formula & space group & system & observed & functional & remark & result \\
\hline
Co$_5$PtS$_8$ & F-43m, cubic & - & - & DFT (r2SCAN) & - & electron occupation of the 3d subshell per cobalt atom 7.6; E$_F$-referenced center of mass of the occupied Co 3d partial DOS -2.07 eV; electron occupation of the 5d subshell per platinum atom 8.6; E$_F$-referenced center of mass of the occupied Pt 5d partial DOS -3.48 eV; electron occupation of the 3p subshell per sulfur atom 4.5; E$_F$-referenced center of mass of the occupied S 3p partial DOS -4.39 eV \\
wurtzite ZnO & P63mc & F on O's site next to N on O's site & - & DFT (r2SCAN) & F_O–N_O(+5) has rearranged away from the named sites; F_O–N_O(+5) may not be converged & metastable (5+/4+) thermodynamic transition level above the valence band edge -1.11 eV \\
CoPt$_{14}$Zn & Amm2, orthorhombic & - & - & DFT (r2SCAN) & - & magnetization M 0.00 Bohr magnetons per atom \\
Co4Si3 & P21 & - & - & DFT (r2SCAN) & - & ρ 7.01 g/cm³; E$_{compound}$ − E$_{competing}$ phases 76 meV/atom; E$_{coh}$ 5.04 eV atom⁻¹; D(E$_F$) 0.30 per eV per atom \\
P21/m TaS3(10-2) on I4/mcm BaTe2(112) & - & - & - & r2SCAN+rVV10 & this method failed a lab check: work of separation & work per unit area to separate the interface into two free surfaces 0.393 J/m² \\
MnS$_4$V$_2$ & C2/m, monoclinic & - & - & DFT (r2SCAN) & - & Weiss temperature -108 K \\
C16H15 & P-1 & - & - & r2SCAN+rVV10 & - & stiffness matrix element C$_{24}$ -1.4 GPa; stiffness matrix element C$_{25}$ 0.1 GPa; stiffness matrix element C$_{26}$ 1.5 GPa; stiffness matrix element C$_{34}$ 2.0 GPa; stiffness matrix element C$_{35}$ 0.3 GPa; stiffness matrix element C$_{36}$ 2.1 GPa \\
HfPo & Fm-3m & (001) surface, 5.9 Å film & - & DFT (r2SCAN) & - & calculated energy band gap 0.00 eV \\
MnCr2O4 & Fd-3m & - & - & r2SCAN+U shifted to the HSE06 gap & - & long-wavelength refractive index 2.11; optical permittivity ε$_{opt}$ 4.45; optical constant n at 589 nm 2.17; Abbe number 26; threshold energy for direct absorption of 1 per micrometer 4.17 eV; calculated absorption edge offset above E$_g$ 0.26 eV \\
BaRhSb$_2$ & Cmcm, orthorhombic & - & - & r2SCAN+rVV10 & - & K$_0$ 69 GPa \\
K$_2$MnSe$_6$Zr$_2$ & C2/m, monoclinic & - & - & r2SCAN+rVV10 & - & Weiss temperature -19 K \\
BiNbSc & Fmmm, orthorhombic & - & - & DFT (r2SCAN) & - & average DOS within approximately ±0.4 eV of the Fermi level 0.702 states/eV per atom \\
Ti2SnN & R3m & 119Sn Mössbauer spectrum & - & DFT (r2SCAN) & - & Sn isomer shift δ (vs. CaSnO$_3$ or SnO$_2$) 1.99 mm/s; electric quadrupole splitting at the tin nucleus 2.20 mm/s; electric field gradient V$_{zz}$ at Sn -26.5 ×10²¹ V/m²; electric field gradient asymmetry η at the tin nucleus 0.00 \\
In$_2$O$_6$VZn & P1, triclinic & - & - & r2SCAN+U & - & rms displacement of Zn along the a axis at 298 K 0.076 angstrom; root mean square displacement (RMSD) of Zn along the crystallographic b axis at 298 K 0.076 angstrom; √⟨u_c²⟩ of Zn at 298 K 0.097 angstrom; rms displacement of In along the a axis at 298 K 0.065 angstrom; root mean square displacement (RMSD) of In along the crystallographic b axis at 298 K 0.067 angstrom; √⟨u_c²⟩ of In at 298 K 0.070 angstrom \\
SrNi3Pd4O12 & Im-3 & - & - & r2SCAN+U & - & electronic DOS at the Fermi energy 0.29 per eV per atom \\
HfO$_4$Si & P4/nbm, tetragonal & - & HfO4Si (I41/amd): highest zone-centre phonon = 1022 cm⁻¹ (powder, Raman spectroscopy) & DFT (r2SCAN) & without LO-TO splitting & maximum zone-center phonon frequency (no LO-TO splitting) 920 cm⁻¹ \\